formula & method & unit cell volume \\
\hline
Tl (P63/mmc, 2 atoms per cell, 5 K, diffraction) & experiment & 56.07 Å³, or 28.04 Å³ per atom \\
Sb2Te3 (tetradymite type, R-3m, 15 atoms per cell, hexagonal axes) & experiment & 475.5 Å³, or 31.70 Å³ per atom \\
Ti2CuSb3 (P-4m2, 6 atoms per cell, diffraction) & experiment & 133.1 Å³, or 22.18 Å³ per atom \\
ThCo5 (CaZn5 type, P6/mmm, 6 atoms per cell) & experiment & 86.49 Å³, or 14.42 Å³ per atom \\
La2InCu2 (P4/mbm, 10 atoms per cell, X-ray diffraction) & experiment & 243.9 Å³, or 24.39 Å³ per atom \\
K6Al4Si6BH4ClO24 (P-421c, 92 atoms per cell, diffraction) & experiment & 1267 Å³, or 13.78 Å³ per atom \\
RbInPHO5 (P43212, 72 atoms per cell, diffraction) & experiment & 987.8 Å³, or 13.72 Å³ per atom \\
MoO3 (Pnma, 16 atoms per cell, diffraction) & experiment & 202.9 Å³, or 12.68 Å³ per atom \\
TiN (Fm-3m, 8 atoms per cell) & experiment & 75.69 Å³, or 9.46 Å³ per atom \\
C26H18N4Ni (Cmc21, Z = 4, 150 K, diffraction) & experiment & 1838 Å³, or 9.38 Å³ per atom \\
RbSm2CuS4 (Cmcm, 32 atoms per cell, diffraction) & experiment & 773.4 Å³, or 24.17 Å³ per atom \\
CaHg3 (Mg3Cd type, P63/mmc, 8 atoms per cell) & experiment & 191.3 Å³, or 23.91 Å³ per atom \\
UO2 (fluorite, Fm-3m, Z = 4, single crystal X-ray diffraction) & experiment & 163.7 Å³, or 13.64 Å³ per atom \\
URe2 (MgZn2 type, P63/mmc, Z = 4, high-temperature form) & experiment & 218.8 Å³, or 18.24 Å³ per atom \\
HfFeGe (P-62m, 9 atoms per cell, single crystal, single-crystal X-ray diffraction) & experiment & 138.8 Å³, or 15.42 Å³ per atom \\
TbGaPt (Pnma, 12 atoms per cell, diffraction) & experiment & 230.9 Å³, or 19.24 Å³ per atom \\
CuSe2 (Pnnm, Z = 2, diffraction) & experiment & 122.4 Å³, or 20.40 Å³ per atom \\
Ti (α, hcp, P63/mmc, 2 atoms per cell) & experiment & 35.31 Å³, or 17.65 Å³ per atom \\
Cu5Si2S7 (Cc, Z = 4, diffraction) & experiment & 982.2 Å³, or 17.54 Å³ per atom \\
GdH12N3O15 (P-1, Z = 2, 173 K, diffraction) & experiment & 618.4 Å³, or 9.97 Å³ per atom \\
TmZnGe (P63/mmc, Z = 4, polycrystal, Guinier powder X-ray diffraction) & experiment & 233.1 Å³, or 19.42 Å³ per atom \\
U2Ni2Sn (P4/mbm, 10 atoms per cell, 295 K, X-ray powder diffraction) & experiment & 194.9 Å³, or 19.49 Å³ per atom \\
MgZrMo3O12 (Pna21, Z = 4, 298 K, diffraction) & experiment & 1197 Å³, or 17.60 Å³ per atom \\
C11H5N3O4 (P-1, Z = 2, 295 K, diffraction) & experiment & 527.3 Å³, or 11.46 Å³ per atom \\
RbHO (Cmc21, 12 atoms per cell, 15 K, neutron powder diffraction) & experiment & 189.6 Å³, or 15.80 Å³ per atom \\
PrZn (B2 (CsCl type), Pm-3m, 2 atoms per cell) & experiment & 49.43 Å³, or 24.72 Å³ per atom \\
SnTe (fcc, Fm-3m, Z = 4, 298 K) & experiment & 251.6 Å³, or 31.45 Å³ per atom \\
SrOs4Sb12 (filled skutterudite, Im-3, Z = 2) & experiment & 810.1 Å³, or 23.83 Å³ per atom \\
Rb3V2Br9 (P63/mmc, Z = 2, single crystal, 296 K, single-crystal X-ray diffraction) & experiment & 881.9 Å³, or 31.50 Å³ per atom \\
Ge3Bi2Te6 (R3m, hexagonal axes, Z = 3, diffraction) & experiment & 936.3 Å³, or 28.37 Å³ per atom \\
Tm2Sn2O7 (Fd-3m, Z = 8, experimental value quoted from Denisova et al.) & experiment & 1103 Å³, or 12.53 Å³ per atom \\
RbSn2Br5 (tetragonal, (NH4)Pb2Br5 type, I4/mcm, 32 atoms per cell, 295 K, neutron powder diffraction) & experiment & 1048 Å³, or 32.74 Å³ per atom \\